In experiments on Li2GeO3 (Cmc21), the volume is 10.66 Å³/atom (diffraction). PBEsol gives Li₂GeO₃ (#9) an average volume per atom of 10.6 Å3/atom.
r²SCAN gives Sr₃ZnRu₂O₉ (#164) an average volume per atom of 12.2 Å3/atom.
Measurements on CdTeO3 (Pnma) find a volume of 14.95 Å³/atom (293 K, diffraction). r2SCAN+rVV10 predicts that beta-CdTeO3 (Pnma) has an average volume per atom of 14.7 Å3/atom.
HSE06 predicts that Ca₄GeSe₅ (#79) has an average volume per atom of 25.8 Å3/atom.
r²SCAN predicts that Mg3MnNi8 (R3m) has an average volume per atom of 12.6 Å3/atom.
r2SCAN+rVV10 predicts that ZnBeSe₂ (#29) has an average volume per atom of 19.6 Å3/atom.
r²SCAN gives K2NaGeF8 (P-1) an average volume per atom of 14.4 Å3/atom.
r²SCAN gives Ge₃Sn₆C (#160) (under 1.5 GPa) an average volume per atom of 26.8 Å3/atom.
r²SCAN predicts that Y₃N (#193) has an average volume per atom of 25.0 Å3/atom.
r²SCAN gives Rb6OSeF2 (R-3) an average volume per atom of 34.6 Å3/atom.
MACE-MPA-0 (machine-learned potential) predicts that Pd₁₂AuSn₃ (#123) has an average volume per atom of 16.5 Å3/atom.
SevenNet-l3i5 (machine-learned potential) predicts that Al₄CN₂O (#121) has an average volume per atom of 11.1 Å3/atom.
HSE06 gives W₂Nb (#65) an average volume per atom of 16.3 Å3/atom.
r²SCAN gives Sc₅ZrIr₄ (#123) an average volume per atom of 18.0 Å3/atom.
r²SCAN predicts that Ag₃Au₂In (#155) has an average volume per atom of 18.0 Å3/atom.
r²SCAN gives Zr6MnFe (Amm2) an average volume per atom of 20.7 Å3/atom.
r²SCAN predicts that Sc₂RuGa (#123) (under 1.5 GPa) has an average volume per atom of 17.3 Å3/atom.
HSE06 predicts that ScTaO₄ (#15) has an average volume per atom of 11.0 Å3/atom.
r2SCAN+rVV10 predicts that ScAsTe (#129) has an average volume per atom of 22.0 Å3/atom.
r²SCAN predicts that MgPt₂Cu (#65) has an average volume per atom of 14.3 Å3/atom.
PET-OMat-S (machine-learned potential) predicts that SrMgZn₂Ga₂ (#164) has an average volume per atom of 21.4 Å3/atom.
WC gives Co4LiGaGe2 (P4/mmm) (1 + 1 superlattice) an average volume per atom of 11.3 Å3/atom.
r2SCAN+U+rVV10 gives C₁₄H₂₀MnN₂O₁₄ (#2) an average volume per atom of 9.1 Å3/atom.
rVV10 gives LuHAt₂ (#194) an average volume per atom of 27.8 Å3/atom.